Computed values

Calculations on LaAgW2O8 (No. 2) with r2SCAN (remark: without LO-TO splitting) yield a highest optical phonon frequency at Γ of 896 cm^-1. Calculations on Li2SrMgCl6 (No. 146) with r2SCAN yield a valence-band separation Ev1 − Ev2 of 0.00 eV. With r2SCAN, we obtain for Sr2MgNi3As4 (No. 115) a principal EFG component Vzz at the Sr site of 1.68 ×10²¹ V/m², an electric field gradient asymmetry η at the strontium nucleus of 0.55, a size of the Sr NMR quadrupolar coupling CQ of 12.4 MHz, a highest Sr NQR frequency of 2.01 MHz, a principal EFG component Vzz at the Mg site of 0.05 ×10²¹ V/m² and an electric field gradient asymmetry η at the magnesium nucleus of 0.00. Calculations on beta-CuCNS (No. 186) with GW (G0W0@PBE) yield a computed Eg^dir of 3.185 eV. When CuCNS (rhombohedral beta-CuCNS, R3m) is measured, the smallest direct gap is 3.84 eV (film, UV-vis absorption). With LAK, we obtain for chalcopyrite CuFeS2 (remark: in its own antiferromagnetic order) a net magnetic moment μ of 0.0 μB/atom. With r2SCAN + SOC, we obtain for n-type carriers in NaCdVO4 (No. 63) a Seebeck coefficient S at room temperature and doping concentration 1e+18 cm⁻³ of -688 μV/K, a Seebeck coefficient S at room temperature and doping concentration 1e+19 cm⁻³ of -490 μV/K, a Seebeck coefficient S at room temperature and doping concentration 1e+20 cm⁻³ of -300 μV/K and a Seebeck coefficient S at room temperature and doping concentration 1e+21 cm⁻³ of -157 μV/K. With r2SCAN+U, we obtain for trirutile Fe2TeO6 (at 300 K) a cubic-to-harmonic force ratio in percent at classical thermal displacements of 13, a % of heat-carrying phonon scattering from 4ph processes of 3 and a 100 × κC/(κP + κC) of 2. With r2SCAN, we obtain for Ra2EuB6O12 (R-3) a density of states at the Fermi energy of 0.047 per eV per atom. With r2SCAN+rVV10, we obtain for C4H10BN3 (No. 14) a principal EFG component Vzz at the B site of 0.58 ×10²¹ V/m², an electric field gradient asymmetry η at the boron nucleus of 0.51, a size of the B NMR quadrupolar coupling CQ of 0.573 MHz and a highest B NQR frequency of 0.298 MHz. With r2SCAN, we obtain for LaFe2AsN (Cmcm) a net magnetic moment μ of 0.0 μB/atom. Calculations on CuMgNiF6 (No. 102) with r2SCAN+U yield a mean Bader charge on copper atoms of 1.48 e, a mean Bader charge on magnesium atoms of 1.80 e, a mean Bader charge on nickel atoms of 1.51 e and a mean Bader charge on fluorine atoms of -0.80 e. With HSE06, we obtain for Li at the Be position (LiBe) in BeAl2SiN4 (No. 121) (remark: further charges may be stable) a (0/−) charge transition level above the VBM of 0.93 eV and a (0/−) charge transition level below the CBM of 3.76 eV.